PBEsol run on SiC (space group C2/m, monoclinic), uniaxial strain ε = -1.2% along [100] (remark: without LO-TO splitting) finished: highest zone-center phonon = 978 cm⁻¹; vs experimental value: unstrained SiC (3-layer polytype, F-43m): highest zone-centre phonon = 795 cm⁻¹ (Raman)
r2SCAN+D3(BJ) run on LaHBrI (space group R3m), at 0.5 GPa (remark: without LO-TO splitting) finished: highest zone-center phonon = 955 cm⁻¹
vdW-DF-C09 run on CsPS2 (space group R-3m, rhombohedral) (remark: without LO-TO splitting) finished: highest zone-center phonon = 350 cm⁻¹
r2SCAN+rVV10 run on Ag2GeTe3 (space group Cmc21) (remark: without LO-TO splitting) finished: highest zone-center phonon = 237 cm⁻¹
LDA run on KSnH (space group Ama2), -1% biaxial strain in the (001) plane (remark: without LO-TO splitting) finished: highest zone-center phonon = 1487 cm⁻¹
GFN1-xTB (tight binding) run on cubic BAs (remark: without LO-TO splitting) finished: highest zone-center phonon = 703 cm⁻¹; vs experimental value: highest zone-centre phonon = 698 cm⁻¹ (zinc blende, single crystal, 294 K, Raman spectroscopy)
PET-OMAD-S (machine-learned potential) run on Ag3NbSeTe3 (space group R3m, rhombohedral) (remark: without LO-TO splitting) finished: highest zone-center phonon = 278 cm⁻¹
HSE06 run on orthorhombic WO3 (space group Pbcn, orthorhombic) (remark: without LO-TO splitting) finished: highest zone-center phonon = 1111 cm⁻¹
r²SCAN run on ordered Cd0.5Zn0.5Se0.5Te0.5 (space group P3m1, trigonal), under biaxial strain of -1.5% in the (0001) plane (remark: without LO-TO splitting) finished: highest zone-center phonon = 224 cm⁻¹
PET-MAD-S 1.6 (machine-learned potential) run on ordered HgS0.2Te0.8 (space group R3m, rhombohedral) (remark: without LO-TO splitting) finished: highest zone-center phonon = 236 cm⁻¹
r²SCAN run on Co2Al2PbSi (space group Imma) (remark: without LO-TO splitting) finished: highest zone-center phonon = 399 cm⁻¹
PBEsol run on FeAg3 (space group Pm-3m, cubic) (remark: not the ground state; without LO-TO splitting) finished: highest zone-center phonon = 190 cm⁻¹
r²SCAN run on TiW3 (space group P4/mmm, tetragonal) (remark: without LO-TO splitting) finished: highest zone-center phonon = 305 cm⁻¹
PBEsol run on Pd5GeP (space group P4/mmm, tetragonal) (remark: without LO-TO splitting) finished: highest zone-center phonon = 348 cm⁻¹
MACE-MPA-0 (machine-learned potential) run on AgBSnO4 (space group I-4) (remark: without LO-TO splitting) finished: highest zone-center phonon = 795 cm⁻¹
PET-MAD-S 1.6 (machine-learned potential) run on Mg4Hg2Se4TeS (space group Cm) (remark: without LO-TO splitting) finished: highest zone-center phonon = 335 cm⁻¹
PBEsol run on TiMo2Co (space group Imm2, orthorhombic) (remark: without LO-TO splitting) finished: highest zone-center phonon = 298 cm⁻¹
PBEsol run on Ti3Ru (space group Pm-3n, cubic) (remark: without LO-TO splitting) finished: highest zone-center phonon = 331 cm⁻¹
r²SCAN run on LaVN3 (space group P1) (remark: without LO-TO splitting) finished: highest zone-center phonon = 952 cm⁻¹
MACE-MPA-0 (machine-learned potential) run on Li2HfSSe2 (space group C2/m, monoclinic) (remark: without LO-TO splitting) finished: highest zone-center phonon = 405 cm⁻¹
r²SCAN run on CuAgHgSnSe2Te2 (space group C2), +1.6% biaxial strain in the (010) plane, other dimensions held (remark: without LO-TO splitting) finished: highest zone-center phonon = 195 cm⁻¹
r²SCAN run on PdAuAgIn (space group I-4m2, tetragonal), under biaxial strain of -1.2% in the (100) plane (remark: without LO-TO splitting) finished: highest zone-center phonon = 164 cm⁻¹
MACE-MPA-0 (machine-learned potential) run on Sr2LaFeO6 (space group Fm-3m, cubic) (remark: not the ground state; without LO-TO splitting) finished: highest zone-center phonon = 606 cm⁻¹
r2SCAN+D3(BJ) run on NSe (space group C2/c), at 1 GPa (remark: without LO-TO splitting) finished: highest zone-center phonon = 814 cm⁻¹
HSE06 run on Ba2Zn2SiIn (space group P-6m2, hexagonal) (remark: without LO-TO splitting) finished: highest zone-center phonon = 231 cm⁻¹
r2SCAN+rVV10 run on ordered Mg0.5Hg0.5Te (space group P-4m2, tetragonal) (remark: without LO-TO splitting) finished: highest zone-center phonon = 255 cm⁻¹
BEEF-vdW run on TiRuCoGa (space group F-43m, cubic), pressurized to 2 GPa (remark: without LO-TO splitting) finished: highest zone-center phonon = 254 cm⁻¹
r²SCAN run on Y2TeO6 (space group P212121, orthorhombic) (remark: without LO-TO splitting) finished: highest zone-center phonon = 759 cm⁻¹
rVV10 run on SrBi2O4 (space group C2/m, monoclinic), (100) biaxial strain, ε_∥ = +1.5%, ε_⊥ = 0 (remark: without LO-TO splitting) finished: highest zone-center phonon = 627 cm⁻¹
r²SCAN run on Ti3As4 (space group I-43d, cubic) (remark: without LO-TO splitting) finished: highest zone-center phonon = 241 cm⁻¹
PBEsol run on Lu2PN2 (space group I4/mmm, tetragonal) (remark: without LO-TO splitting) finished: highest zone-center phonon = 520 cm⁻¹
r²SCAN run on ScPtAg2 (space group P4/mmm), at 10 GPa (remark: without LO-TO splitting) finished: highest zone-center phonon = 233 cm⁻¹